First-principles data

[r²SCAN] Cr6 P4 Zr1 (No. 187): shear modulus = 107 GPa, Young's modulus = 252 GPa, Poisson ratio = 0.18, density = 5.95 g/cm³, hydrostatic bulk modulus = 131 GPa, universal anisotropy index = 0.14
[r²SCAN] M-YTaO4 (No. 15): shear modulus = 77 GPa, Young's modulus = 200 GPa; vs expt.: YTaO4 (P2/c): Young's modulus 182 GPa (film, nanoindentation)
[r²SCAN] B1 Ir1 Ni1 (No. 43): shear modulus = 74.5 GPa, Young's modulus = 202 GPa, Poisson ratio = 0.36, density = 13 g/cm³, hydrostatic bulk modulus = 231 GPa, universal anisotropy index = 1.0
[r²SCAN] Nb1 Sb4 Ti1 Zn2 Zr8 (No. 121): shear modulus = 64 GPa, Young's modulus = 164 GPa
[r²SCAN] Al1 In4 Y5 (No. 123): shear modulus = 24.2 GPa, Young's modulus = 64.4 GPa, Poisson ratio = 0.33, density = 5.98 g/cm³, hydrostatic bulk modulus = 62.4 GPa, universal anisotropy index = 7.0
[r²SCAN] Ga4 Ir1 La2 Zn3 (No. 115): shear modulus = 37.9 GPa, Young's modulus = 99.6 GPa, Poisson ratio = 0.32, density = 8.14 g/cm³, hydrostatic bulk modulus = 89.6 GPa, universal anisotropy index = 0.51
[r²SCAN] NaRh(CO3)2 (R-3): shear modulus = 43.4 GPa, Young's modulus = 110 GPa, Poisson ratio = 0.26, density = 3.96 g/cm³, hydrostatic bulk modulus = 67.2 GPa, universal anisotropy index = 2.2
[r2SCAN+rVV10] Ga2 Ge1 Te1 (No. 115): shear modulus = 34 GPa, Young's modulus = 85 GPa